CdInS₂Cl (P3m1, no. 156)
functional: rev-vdW-DF2
magnetic moment: 0.00 μB per atom

rock-salt CaSe (Fm-3m), at 3 GPa
functional: DFT (PBEsol)
cell volume per atom: 23.9 A^3/atom

KLaAuSb (F-43m)
functional: r2SCAN+rVV10
crystallographic density Dx: 7.09 g/cm3
ΔE vs. competing phases: 171 meV/atom
cohesion energy: 3.72 eV atom⁻¹

AlOI (Pca2₁, no. 29)
functional: r2SCAN+rVV10
crystallographic density Dx: 4.17 g/cm3
ΔE vs. competing phases: 80 meV/atom
cohesion energy: 4.80 eV atom⁻¹

LaB₂O₄Cl (C2, no. 5), gap: HSE06, wavelength: 589, thickness: 500
functional: r2SCAN meta-GGA
calculated EP at the smallest direct gap: 0.00 eV

LiGe₂S (P-3m1, no. 164)
functional: HSE06 hybrid DFT
ΔE vs. competing phases: 42 meV/atom

RaMnO₂ (Cmcm, no. 63)
functional: r2SCAN+rVV10
largest local moment: 2.45 μB
μ_0M_s: 0.00 T
ferromagnetic stabilization energy relative to the lowest competing magnetic order: -98 meV per magnetic atom

Ba3Ge2O4Te3 (R3m)
functional: G0W0 from r2SCAN, before the exciton
calculated Eg (G0W0, no excitonic correction): 3.09 eV

MoMn₄B₂P (I4/mcm, no. 140)
functional: r2SCAN meta-GGA
cell volume per atom: 10.9 A^3/atom

ordered Zr₀.₅Ti₀.₅N (R3m, no. 160)
functional: PET-MAD-S 1.6 (machine-learned potential)
cell volume per atom: 13.5 A^3/atom

KBaGeSi₃ (P2₁, no. 4), NM calculation
functional: r2SCAN meta-GGA
crystallographic density Dx: 3.61 g/cm3
cohesion energy: 3.67 eV atom⁻¹
density of states at the Fermi level: 0.50 per eV per atom

CaSnSe2 (R-3m)
functional: DD-r2SCANH with spin-orbit coupling
calculated VBM–CBM gap: 1.62 eV

VMnSi₄ (1 0 0) surface (C2/m, no. 12), d_slab = 11.3 Å
functional: MACE-MPA-0 (machine-learned potential)
γ_surf: 1.53 J m-2

LiFe(AsO₄)F (P-1, no. 2)
functional: r2SCAN+U
formation energy from the elements: -1.97 eV atom⁻¹

TaW (P4/nmm)
functional: DFT (PBEsol)
ρ0λ within the basal plane: 6.863 10⁻¹⁶ Ω m²
c-axis resistivity scaling figure of merit (ρ0λ): 7.691 10⁻¹⁶ Ω m²

SbAl (Pmmn, no. 59)
functional: DFT (PBE)
remark: doubtful: it relaxed to a cell whose proportions differ from the given one's by over 8%
electronic density of states near the Fermi level (within about 0.2 eV): 0.427 states/eV per atom
Fermi-surface average of vF: 8.762 10⁵ m/s

CsCl-type YbZn
functional: r2SCAN meta-GGA
magnetic moment: 0.00 μB per atom

W2NiIr4Ga (P4/mmm)
functional: r2SCAN meta-GGA
magnetic moment: 0.00 μB per atom

LiHoF₄ (Pmma, no. 51)
functional: r2SCAN+rVV10
crystallographic density Dx: 5.95 g/cm3
experiment: LiHoF4 (scheelite, I41/a): density = 5.7 g/cm³ (from lattice constants)

LiW₃O₉ (P-3m1, no. 164)
functional: r2SCAN, from the Fermi surface
directionally averaged Drude plasma energy: 4.14 eV

LiEr₃SiS₇ (P6₃, no. 173)
functional: HSE06 hybrid DFT
remark: 4f levels left out
calculated direct gap Eg^dir: 3.56 eV

MgZn2Se3 (I-4m2)
functional: PET-OMAD-S (machine-learned potential)
shear modulus (VRH average): 21.65 GPa
E_Hill: 57.53 GPa
elastic stiffness constant C11: 92.29 GPa
elastic stiffness constant C12: 27.90 GPa
elastic stiffness constant C13: 46.81 GPa
elastic stiffness constant C33: 76.19 GPa

ZnP₂O₆ (C2/c, no. 15)
functional: PBE0
cell volume per atom: 12.0 A^3/atom
experiment: ZnP2O6 (Cc): volume = 13.17 Å³/atom (293 K, diffraction)

Au₂Ga₂Sb (I4/mmm, no. 139)
functional: DFT (PBEsol)
formation energy from the elements: -0.10 eV atom⁻¹